wurtzite ZnS [P63mc] | DFT-PBE | CBM effective mass 0.17 m₀; vs measured: electron mass 0.28 m_e (experimental value quoted from Madelung's 1992 compilation)
InTeI [Cmc21] | DFT-r2SCAN | CBM effective mass 0.22 m₀
LiTlS [#129] | r2SCAN+rVV10 | CBM effective mass 0.28 m₀
alpha-LiAlO2 [R-3m], +1.6% biaxial strain in the (11-20) plane, other dimensions held | DFT-PBEsol | CBM effective mass 0.50 m₀
SnWO4 [#15] | DFT-r2SCAN | CBM effective mass 1.13 m₀
monoclinic GeP [C2/m] | r2SCAN+rVV10 | CBM effective mass 0.43 m₀
NaScSn [#129] | DFT-r2SCAN | CBM effective mass 0.59 m₀
KLaS2 [R-3m], at 1.5 GPa | DFT-PBEsol | CBM effective mass 0.62 m₀
antifluorite Rb2Se [Fm-3m], -2.25% biaxial strain in the (001) plane, other dimensions held | DFT-PBEsol | CBM effective mass 0.31 m₀
PbTa2O6 [#162] | DFT-PBEsol | CBM effective mass 0.89 m₀
ScGe2SbSe5 [#156] | DFT (LDA) (remark: doubtful) | CBM effective mass 0.57 m₀
CaZn2AsP [#62] | DFT-r2SCAN | CBM effective mass 0.35 m₀
ScAgSe2 [#164], +1.5% biaxial strain parallel to (0001), zero out-of-plane strain | GLLB-SC | CBM effective mass 0.84 m₀
NaSbF6 [#225], uniaxial strain ε = +3% along [111] | BLYP | CBM effective mass 0.85 m₀
BN [#160] | DFT-r2SCAN | CBM effective mass 0.59 m₀
Li8H6O6BrCl [Pm] | DFT-PBE | CBM effective mass 0.58 m₀